At the r2SCAN level, the Y-Cu-Ag compound Y2CuAg [P4/mmm] shows an orbital-resolved DOS at E_F for Y 4d (eV⁻¹ per Y atom) of 0.74, an orbital-resolved DOS at E_F for Cu 3d (eV⁻¹ per Cu atom) of 0.10 and an orbital-resolved DOS at E_F for Ag 4d (eV⁻¹ per Ag atom) of 0.047. At the r2SCAN with spin–orbit coupling level, holes in Zn4P6ON12 [I-43m] shows a maximum PF/τ at 300 K of 24 ×10¹⁰ W/(m K² s), a maximum PF/τ at 600 K of 34 ×10¹⁰ W/(m K² s) and a maximum PF/τ at 900 K of 38 ×10¹⁰ W/(m K² s). According to r2SCAN, the (001) surface of lithium niobium oxide (Li7Nb8O24) [P1] (outermost layer O, subsurface O, O and 2 Nb, from the bulk band edges) has a surface ionization potential of 7.40 eV. At the HSE06 with spin–orbit coupling level, hole carriers in alpha-PbO2-type GeO2 [Pbcn] shows a maximum PF/τ at 300 K of 12 ×10¹⁰ W/(m K² s), a maximum PF/τ at 600 K of 37 ×10¹⁰ W/(m K² s) and a maximum PF/τ at 900 K of 52 ×10¹⁰ W/(m K² s). At the r2SCAN+rVV10 level, the PdSi (101)/InGaAs2 (112) [zincblende (110)] interface (remark: this method failed a lab check: work of separation) shows a work of separation per unit area of 1.24 J/m². According to r2SCAN, sodium lanthanum protactinium sulfide (Na2LaPaS4) [P2/m] has a net spin moment of 0.00 μB per atom. At the r2SCAN+rVV10 level, rubidium indium zirconium bromide (RbInZrBr6) [P-31c] shows an energy above the convex hull of 65 meV atom⁻¹, an energy of cohesion of 3.53 eV/atom and a density of 3.78 g/cm3. According to r2SCAN, the (100) surface of lutetium cobalt hydride (LuCoH3) [Cmcm] (7.1 Å film) has a film thickness t from the outermost nuclear positions of 5.771 Å and a shortest interatomic contact of 1.548 Å. At the r2SCAN level, lanthanum iron germanide (LaFeGe3) [I4mm] shows a L* value of 79, a color coordinate a* of -2, a colour coordinate b* of 1 and a CIELAB chroma C* of 3. According to r2SCAN+U shifted to the HSE06 gap, magnesium vanadium oxide (MgV4O10) [P-1] has a long-wavelength index of refraction of 2.03, an electronic dielectric constant of 4.12, a refractive index n (λ = 589 nm) of 2.11, a birefringence Δn at long wavelengths of 0.191, an optical anisotropy Δn (589 nm) of 0.235 and an Abbe's number of 16. According to r2SCAN, Y/GaAs (001) has an interfacial energy γ of -3.67 J/m². According to r2SCAN, Zr3O3N2 [Cm] has a wavenumber ν̃ of the most intense IR line of 435 1/cm, a maximum IR mode intensity of 3904 km/mol, an infrared intensity sum of 13532 km/mol and a highest infrared-active longitudinal optical mode frequency of 849 1/cm. According to r2SCAN+D3(BJ)-ATM, copper bismuth sulfide (CuBiS) [P1] has a mean atomic volume of 23.3 Å³/atom. According to r2SCAN+rVV10, potassium lithium neptunium iodide (KLi2NpI6) [R3] has a μ_Np of 3.85 Bohr magnetons. At the HSE06 with spin–orbit coupling level, electrons in the conduction band of AgInTeS [Cc] shows an absolute Seebeck coefficient S(T = 600 K) at doping level N = 1e+18 cm⁻³ of -322 μV/K, an absolute Seebeck coefficient S(T = 600 K) at doping level N = 1e+19 cm⁻³ of -146 μV/K and an absolute Seebeck coefficient S(T = 600 K) at doping level N = 1e+20 cm⁻³ of -46 μV/K. According to r2SCAN, lanthanum tin arsenide (La5Sn2As) [I4/mcm] has a rigidity modulus of 20.6 GPa, a Young's modulus of 53.5 GPa, a Poisson's ratio of 0.30, a density of 6.65 g/cm3, a bulk modulus (K) of 43.5 GPa and an A_U of 0.56. According to r2SCAN+U+rVV10, Rb2CuBr3Cl [Immm] has a rubidium electric field gradient (V_zz) of -0.25 ×10²¹ V/m², an asymmetry parameter of the electric field gradient at Rb of 0.16, a magnitude of the Rb quadrupole coupling constant of 0.793 MHz, a max. NQR freq. (Rb) of 0.398 MHz, a copper electric field gradient (V_zz) of 8.15 ×10²¹ V/m² and an asymmetry parameter of the electric field gradient at Cu of 0.09. According to r2SCAN, the Mg-Pt-Au compound Mg5PtAu2 [Pbam] has a reflectance at 450 nm of 72 %, a reflectance at 550 nm of 80 %, a reflectance at 633 nm of 81 % and a reflectance at 650 nm of 81 %. According to r2SCAN, the (001) surface of zirconium palladium hydride (Zr2PdH2) [I4/mmm] (outermost layer Zr, subsurface 2 H) has a workfunction of 4.42 eV. According to r2SCAN, a neutral magnesium-site vacancy in cubic Mg2Sn (Mg-rich) has an unrelaxed defect formation energy of 1.27 eV and a change in net magnetic moment of 0.0 Bohr magnetons. At the r2SCAN with HSE06 band edges level, Ti on Sc's site in ScF3 [Pm-3m] shows a 300 K emission peak width (FWHM) for capture of a VBM hole by the 0 charge state of 0.88 eV. At the r2SCAN level, cesium potassium sulfide (CsKS) [P4_2/mmc] (on the lattice of CsRbS) shows a lowest q = 0 optical phonon frequency ν_opt (minus sign if imaginary) of 40.41 1/cm. According to r2SCAN+rVV10, a two-dimensional structure of indium tin chromium fluoride (InSnCrF6) [P3] (2 layers) (remark: doubtful) has an energy of cleavage of 0.59 J/m². At the r2SCAN level, the Nb-Ni compound NbNi3 [Pmmn] (-0.8% biaxial strain in the (010) plane) shows a mean atomic volume of 11.9 Å³/atom. When unstrained NbNi3 (Pmmn) is measured, the volume is 12.44 Å³/atom (diffraction). At the r2SCAN+rVV10 level, a-Si0.433C0.567:H (33 at.% H, density 2.379 g/cm³) (remark: a learned potential made the glass; this method failed its lab check; its conductivities tend to be low) shows a κ_AF at 100 K of 0.414 W/m·K, a κ_AF at 150 K of 0.643 W/m·K, a κ_AF at 200 K of 0.809 W/m·K, a κ_AF at 250 K of 0.929 W/m·K, a κ_AF at 400 K of 1.13 W/m·K and a κ_AF at 500 K of 1.20 W/m·K. According to r2SCAN+rVV10, Zn2GeTe4 [I-42m] (at 300 K) has a 50% thermal conductivity accumulation frequency of 30 1/cm and a 90% thermal conductivity accumulation frequency of 63 1/cm. At the r2SCAN level, AcCoC2 [Amm2] shows a mean atomic volume of 14.7 Å³/atom. At the r2SCAN level, the Co-Pt-Cu compound CoPt4Cu5 [P-1] shows a net spin moment of 0.28 μB per atom. At the r2SCAN with HSE06 band edges level, neodymium at the tin position in titanium tin oxide (TiSnO4) [I4_1md] shows a N_unpaired (excluding 4f, q = +1) of 0.00, a N_unpaired (excluding 4f, q = 0) of 1 and a N_unpaired (excluding 4f, q = -1) of 0.00. At the r2SCAN level, the In_Pd–Pd_In double antisite in Pd-In compound Pd2In3 [P-3m1] (charge: 0) shows an energy cost of swapping two nearby atoms of 1.79 eV. According to r2SCAN, the Ta-Mn-Ir-Pt compound TaMnIrPt [Pmmm] has an absorption cross section per unit volume of a small sphere in water from 400 to 700 nm of 7.8 μm²/μm³ and an absorption cross section per unit volume of a small sphere in water from 700 to 1350 nm of 4.3 μm²/μm³. According to r2SCAN+U shifted to the HSE06 gap, cesium potassium tungsten fluoride (Cs2KWF6) [R-3m] has a long-wavelength index of refraction of 1.54, an electronic dielectric constant of 2.38, a refractive index n (λ = 589 nm) of 1.56, a birefringence Δn at long wavelengths of 0.001, an optical anisotropy Δn (589 nm) of 0.001 and a direct absorption edge (α = 1 μm⁻¹) of 4.84 eV.